Calculated properties

Ca₄GaSb [#123] by DFT-r2SCAN → cell volume per atom 33.7 A^3/atom
Sr₃Sc(BO₃)₃ [#148] by DFT-r2SCAN → cell volume per atom 12.2 A^3/atom [measured: volume 12.20 Å³/atom (diffraction)]
CdGaAlSe₃Te [#1] by DFT-r2SCAN → cell volume per atom 27.9 A^3/atom
SrThP₂S₈ [#135] by r2SCAN+rVV10 → cell volume per atom 24.7 A^3/atom
C₆H₁₁I₃N₂O [#14] by DFT (LDA) → cell volume per atom 12.6 A^3/atom [measured: volume 13.64 Å³/atom (150 K, diffraction)]
PdAl₂ [#225] by optB88-vdW → cell volume per atom 17.7 A^3/atom
Sc6VO12 [R-3] by DFT-r2SCAN → cell volume per atom 11.0 A^3/atom
magnesium aluminate spinel by MACE-MPA-0+D3(BJ) (machine-learned potential) → cell volume per atom 9.5 A^3/atom [measured: volume 9.87 Å³/atom (diffraction)]
SrBiFeZrO6 [R3] by PET-OMat-S (machine-learned potential) (remark: not the ground state) → cell volume per atom 13.7 A^3/atom
Ta₃Pd [#223] by optPBE-vdW → cell volume per atom 17.6 A^3/atom
C6H2B2Cl2Se4 [P-1] by r2SCAN+D4 → cell volume per atom 19.3 A^3/atom
CuIn₂Bi [#160], P = 3 GPa by DFT-PBEsol → cell volume per atom 22.9 A^3/atom
TiSe₅ [#63] by rev-vdW-DF2 → cell volume per atom 24.2 A^3/atom
Pt9In2Bi [P4/mmm] by DFT-r2SCAN → cell volume per atom 16.6 A^3/atom
Y₃CuO [#62] by DFT-r2SCAN → cell volume per atom 20.4 A^3/atom
CaCu₂SiSe₄ [#31] by DFT-HSE06 → cell volume per atom 23.8 A^3/atom